formula & space group & functional & result & expt. \\
\hline
ZnO (zinc oxide) & - & PBEsol & mean atomic volume 11.8 Å^3/atom & volume 11.80 Å³/atom (diffraction) \\
rhombohedral SrHfP2 (strontium hafnium phosphide) & No. 166 & r2SCAN & crystallographic density Dx 5.99 g/cc; E_compound − E_competing phases -57 meV/atom; cohesive energy 5.13 eV/atom; electronic density of states at the Fermi level N(EF) 0.09 per eV per atom & - \\
hexagonal ScRu6P4 (scandium ruthenium phosphide) & No. 187 & r2SCAN & crystallographic density Dx 8.58 g/cc; E_compound − E_competing phases -4 meV/atom; cohesive energy 5.82 eV/atom; electronic density of states at the Fermi level N(EF) 0.38 per eV per atom & - \\
monoclinic Ca5Si2N6 & No. 12 & r2SCAN & crystallographic density Dx 3.06 g/cc; E_compound − E_competing phases 18 meV/atom; cohesive energy 5.06 eV/atom & - \\